Simulation summary

HfMnAs2 (P-3m1, no. 164); r2SCAN; unscreened intraband plasma energy 3.32 eV; lowest unscreened intraband plasma energy over electric-field directions 2.64 eV; lowest plasmon energy ħω_pl 18.60 eV; LSPR quality factor −ε′/ε″ (λ = 633 nm) 0.07; solar absorptance αs (opaque) 46 %; visible light transmission (VLT) through a 10 nm film 31 %
FeSbSe (P21/c, no. 14), selenium vacancy defect (Vac_Se), under the most favorable growth conditions for the defect; r2SCAN with HSE06 band edges; charge-state +1 formation energy (EF at the VB maximum) 1.73 eV; charge-state 0 formation energy (EF at the VB maximum) 2.40 eV; charge-state -2 formation energy (EF at the VB maximum) 4.55 eV
Ca2AlVO6 (Fm-3m, no. 225); AM05 (remark: doubtful); CBM effective mass 1.13 mₑ
CaF2 (P-62m); LDA; theoretical E_gap 7.0 eV [experiment: CaF2 (Fm-3m): band gap = 12.0 eV]